DFT results

crystal; space group; system; functional; remark; result; experimental value
Na3ScF6; P21/c; -; r2SCAN; -; "principal component of the electric field gradient at the scandium site 0.91 ×10²¹ V/m²; quadrupole asymmetry parameter for scandium 0.88; magnitude of CQ(Sc) 4.83 MHz; Sc NQR frequency ν_NQR (highest line) 0.949 MHz"; -
K2LiP; Cmcm, No. 63; -; r2SCAN+rVV10 shifted to the HSE06 gap; -; "static refractive index n(0) 2.33; high-frequency dielectric constant 5.44; index of refraction n for 589 nm light 2.85; zero-frequency electronic birefringence Δn(0) 0.036; birefringence at 589 nm 0.010; optical absorption edge at 1 μm⁻¹ (direct transitions only) 1.94 eV"; -
Tl3Ce3PaSe8; R-3m, No. 166; -; r2SCAN+rVV10; -; net magnetization 0.27 μ_B/atom; -
Sn2TaNbTe4; P-6m2, No. 187; -; r2SCAN+rVV10; -; cell volume per atom 28.0 Å3/atom; -
LiSr3RuO6; R-3c, No. 167; at 300 K; r2SCAN; -; "50% quantile of the κL-weighted phonon frequency distribution for a 100 nm grain size 72 1/cm; 90% quantile of the κL-weighted phonon frequency distribution for a 100 nm grain size 236 1/cm"; -
C17H17NO2S; P21; -; r2SCAN+rVV10; -; "mean C Bader volume 9.7 Å^3; mean H Bader volume 5.9 Å^3; mean O Bader volume 16.1 Å^3; mean N Bader volume 13.4 Å^3; mean S Bader volume 24.7 Å^3"; -
wurtzite zinc monoxide (11-20) surface; P63mc, No. 186; top layer ZnO, then ZnO, from the bulk band edges; HSE06; -; conduction band minimum below the vacuum level 4.48 eV; surface electron affinity = 4.38 eV ((11-20) face)
Ti4GeSiN2; P-6m2, No. 187; -; r2SCAN; -; "number of electrons in occupied 3d states per Ti atom 2.8; barycentre of the filled part of the Ti 3d band referenced to the Fermi energy -2.96 eV; number of electrons in occupied 4s states per Ge atom 1.4; barycentre of the filled part of the Ge 4s band referenced to the Fermi energy -9.18 eV; number of electrons in occupied 4p states per Ge atom 2.9; barycentre of the filled part of the Ge 4p band referenced to the Fermi energy -3.79 eV"; -
MgRhBi; F-43m, No. 216; -; r2SCAN+rVV10; -; "shear modulus μ 32 GPa; tensile modulus 85 GPa"; -
Mg2SiO4 (dimagnesium silicate); P-3m1, No. 164; p-type carriers; r2SCAN with spin–orbit coupling; -; "thermopower S with 1e+18 carriers/cm³ at room temperature 669 μV K⁻¹; thermopower S with 1e+19 carriers/cm³ at room temperature 471 μV K⁻¹; thermopower S with 1e+20 carriers/cm³ at room temperature 277 μV K⁻¹; thermopower S with 1e+21 carriers/cm³ at room temperature 111 μV K⁻¹"; -
Ca2ZnGe; P21/m, No. 11; -; r2SCAN; -; "unscreened plasma frequency 0.57 eV; vF,rms 2.28 ×10⁵ m/s; bulk resistivity × electron mean free path 405 ×10⁻¹⁶ Ω m²; ħω_p,min 0.32 eV; maximum Drude plasma frequency 0.74 eV; ρ × λ (best axis) 285 ×10⁻¹⁶ Ω m²"; -
ScPSe2S2; P-1, No. 2; -; r2SCAN+rVV10; -; "bulk-to-shear modulus ratio 1.76; longitudinal sound velocity 3.62 km s⁻¹; shear wave velocity 2.06 km s⁻¹; vm 2.29 km s⁻¹; θD 239 K; amorphous limit of the lattice thermal conductivity 0.53 W/m-K"; -
SrMg2Hg2; I4/mmm, No. 139; +2.4% biaxial strain in the (100) plane, other dimensions held; MACE-MPA-0 (machine-learned potential); -; "E_strained − E_unstrained 6.080 meV atom⁻¹; average of the two in-plane principal stresses (tension taken as positive) 1.415 GPa"; -
CoScTe; F-43m, No. 216; -; PBEsol; -; cell volume per atom 17.8 Å3/atom; -
SbI2F6; P-1; -; r2SCAN+rVV10; -; "principal component of the electric field gradient at the antimony site 2.33 ×10²¹ V/m²; quadrupole asymmetry parameter for antimony 0.68; magnitude of CQ(Sb) 30.6 MHz; Sb NQR frequency ν_NQR (highest line) 8.54 MHz"; -
Y2RuGeSi; C2/m; -; r2SCAN; -; bulk modulus B0 105 GPa; -
Cu6I5Cl; P3m1, No. 156; -; r2SCAN+rVV10; -; "principal component of the electric field gradient at the chlorine site 1.79 ×10²¹ V/m²; quadrupole asymmetry parameter for chlorine 0.00; magnitude of CQ(Cl) 3.54 MHz; Cl NQR frequency ν_NQR (highest line) 1.77 MHz"; -
amorphous Si-H-C-O (30 at.% H, 19 at.% C and 7 at.% O, balance Si, mass density 2.209 g cm⁻³); -; -; r2SCAN+rVV10; a learned potential made the glass; "mean Born effective charge of carbon -2.54 e; mean Born effective charge of hydrogen -0.51 e; mean Born effective charge of oxygen -2.25 e; mean Born effective charge of silicon 1.80 e"; -
Li2Ca3NpO6; C2/m, No. 12; -; r2SCAN; -; "DOS effective mass md* of the conduction band 25 m0; effective density of states in the conduction band at room temperature 3.1e+21 per cm³; energy separation to the next conduction band of the same spin 0.10 eV; hole DOS mass mdh 23 m0; Nv at room temperature 2.7e+21 per cm³; energy offset ΔE to the next same-spin valence band 0.00 eV"; -
amorphous W-Pt-Co-B (24 at.% Pt, 17 at.% Co and 5 at.% B, balance W); -; -; r2SCAN; "a learned potential made the glass; some cells are partly ordered"; "constant-volume specific heat (harmonic approximation, 100 K) 0.108 J g⁻¹ K⁻¹; constant-volume specific heat (harmonic approximation, 150 K) 0.129 J g⁻¹ K⁻¹; constant-volume specific heat (harmonic approximation, 200 K) 0.140 J g⁻¹ K⁻¹; constant-volume specific heat (harmonic approximation, 250 K) 0.146 J g⁻¹ K⁻¹; constant-volume specific heat (harmonic approximation, 300 K) 0.149 J g⁻¹ K⁻¹; constant-volume specific heat (harmonic approximation, 400 K) 0.153 J g⁻¹ K⁻¹"; -
Ba2FeWO6; Immm, No. 71; -; r2SCAN+U; -; formation enthalpy -2.68 eV atom⁻¹; -
LaIn3Te4; R-3m, No. 166; -; r2SCAN+rVV10; -; "L* value 71; a* -1; color parameter b* -9; chroma (C*ab) 9"; -
Al2B5N7; Cm, No. 8; -; GW (G₀W₀@r2SCAN); -; "calculated largest gap near EF 3.382 eV; calculated occupied-unoccupied gap 3.382 eV"; -
Cs2PtNpO6; I4/mmm, No. 139; -; HSE06; -; calculated minimum direct band gap 1.60 eV; -